DFT results

PET-OMAD-S (machine-learned potential) gives GaBP₂ (space group P4̄m2, tetragonal) an incompressibility of 115 GPa.
MACE-MPA-0 (machine-learned potential) gives TiNbN2 (space group P-6m2) an incompressibility of 326 GPa.
DFT-PBE gives AlLi₅O₄ (space group Pmmn, orthorhombic) an incompressibility of 80 GPa.
PET-OMAD-S (machine-learned potential) gives CuIr (space group P-6m2) an incompressibility of 250 GPa.
DFT-PBE predicts that SnGe (space group P63mc) has an incompressibility of 45 GPa.
DFT-PBEsol gives Ga₃BAs₄ (space group P4̄3m, cubic) an incompressibility of 81 GPa.
DFT-r2SCAN predicts that ZrPtGa (space group Pnma) has an incompressibility of 168 GPa.
DFT-r2SCAN predicts that NiK₂P₂ (space group Cmcm, orthorhombic) has an incompressibility of 27 GPa.
As measured, ZnAu (Pm-3m) has a bulk modulus of 138.4 GPa (single crystal, from measured elastic constants). DFT-PBEsol gives B2 ZnAu (space group Pm3̄m, cubic) an incompressibility of 143 GPa.
DFT-PBEsol gives NaInSe2 (space group R-3m) (-1.2% biaxial strain in the (0001) plane) an incompressibility of 46 GPa.
DFT-PBEsol gives VTi₂CN₂ (space group P3m1, trigonal) an incompressibility of 303 GPa.
DFT-PBEsol gives ZnLa (space group Pm3̄m, cubic) (keeping the YZn lattice) an incompressibility of 89 GPa.
DFT-r2SCAN predicts that AlBN₂ (space group Pna2₁, orthorhombic) has an incompressibility of 279 GPa.
DFT-PBEsol gives SiTaC₂ (space group R3̄m, rhombohedral) an incompressibility of 293 GPa.
Experimentally, AlP (F-43m) has a bulk modulus of 95 GPa. DFT-PBEsol gives zinc-blende AlP (space group F-43m) an incompressibility of 87 GPa.
Experiment gives unstrained SrSe (Fm-3m) a bulk modulus of 46.7 GPa (298 K, isothermal). DFT-PBEsol gives rock-salt SrSe (space group Fm-3m) (+1.5% uniaxial strain along [001]) an incompressibility of 43 GPa.
PET-OMAD-S (machine-learned potential) predicts that LiHF2 (space group R-3m) has an incompressibility of 50 GPa.
DFT-r2SCAN gives defect chalcopyrite Ga₂MnS₄ an incompressibility of 45 GPa.
DFT-r2SCAN predicts that Bi₃PtRhSb (space group C2/m, monoclinic) has an incompressibility of 43 GPa.
DFT-PBEsol gives Sc₂SN (space group P4/mmm, tetragonal) an incompressibility of 146 GPa.
PET-OMat-S (machine-learned potential) predicts that Al₃TaHfC₄ (space group P6̄m2, hexagonal) has an incompressibility of 199 GPa.
PET-OMat-S (machine-learned potential) gives SnCu₂Ag (space group P6̄m2, hexagonal) an incompressibility of 81 GPa.
In experiments on BN (cubic, F-43m), the bulk modulus is 400 GPa. r2SCAN+rVV10 gives BN (space group P-6m2) an incompressibility of 146 GPa.
When Al4C3 (R-3m) at ambient pressure is measured, the bulk modulus is 233 GPa. PET-OMAD-S (machine-learned potential) predicts that rhombohedral Al4C3 (space group R-3m) (at 10 GPa) has an incompressibility of 199 GPa.